First-principles data

Formula & Space group & System & experiment & Theory & Remark & Result \\
\hline
HgInVCl$_6$ & No. 5 & - & - & r²SCAN+U+rVV10 & - & E$_f$ -1.19 eV per atom \\
dinickel boride & No. 140 & +1% uniaxial strain along [001] & unstrained Ni2B (I4/mcm): volume = 8.82 Å³/atom (diffraction) & PBEsol & - & average volume per atom 8.5 Å³/atom \\
BiAlF$_6$ & No. 148 & at 12 GPa & - & PBEsol+D3 & - & average volume per atom 11.1 Å³/atom \\
Ba4IrI2Br & P2/m & - & - & r²SCAN+rVV10 & - & calculated E$_g$^SOC 0.00 eV \\
ZrHf$_2$GeSe$_8$ & Cmmm, No. 65 & - & - & PBEsol & - & calculated energy gap 0.00 eV \\
CdMn$_2$FeTe$_4$ & No. 121 & - & - & HSE06 & - & calculated min. direct gap 2.41 eV; calculated E$_g$^SOC 2.36 eV \\
kiddcreekite Cu$_6$SnWS$_8$ & - & Nb$_{W}$ defect & - & r²SCAN with HSE06 band edges & - & transition level ε(−/0) measured from the VBM 0.22 eV; transition level ε(−/0) measured down from the CBM 1.38 eV \\
Sb2Te2Se on SiH & - & - & - & r²SCAN+rVV10 with HSE06 band edges & this method failed a lab check: barrier for holes & valence band step from the top layer to the bottom layer -0.365 eV \\